We ran r²SCAN on Zr₄Mn₂Ge₅ (space group Ibam) and found that its heat of formation is -0.67 eV/atom.

We ran r²SCAN on GaAl₂N₃ (space group Imm2) (P = 3 GPa) and found that its atomic volume is 10.6 Å^3/atom.

When an As-on-Sb antisite defect in Al₂SbAs (space group P-4m2) (in the growth environment that most promotes this defect) is calculated with r²SCAN+rVV10 with HSE06 band edges (remark: Its formation energy is below zero at every Fermi level, so either the crystal takes up this defect in bulk, or a competing phase that would limit it isn't listed), the ΔHf (EF = E_VBM + Eg/2) is -0.12 eV.

We ran GGA-PBEsol on Ba₂SrCd₂ (space group P-3m1) and found that its bulk modulus K is 17 GPa.

When LaSi₃N₅ (space group P2₁2₁2₁) is calculated with HSE, the calculated energy band gap is 4.72 eV. In the lab, it shows an optical gap of 4.5 eV (as the onset of absorption, at an unstated temperature, by diffuse reflectance).

We ran r²SCAN+rVV10 with HSE06 band edges on CsPbF₃(100)/4H SiC(10-10) and found that its VBO (CsPbF₃ relative to SiC) is 1.19 eV and its CBO (CsPbF₃ relative to SiC) is 0.813 eV.

When KZrVF₇ (space group Pnna) is calculated with r²SCAN+U, the net magnetization is 0.25 T.

When C₁₇H₂₂B₁₀ (space group P-1) (P = 1 GPa) is calculated with DFT-LDA (remark: doubtful), the directionally averaged hole effective mass (harmonic mean) is 3.272 m_0.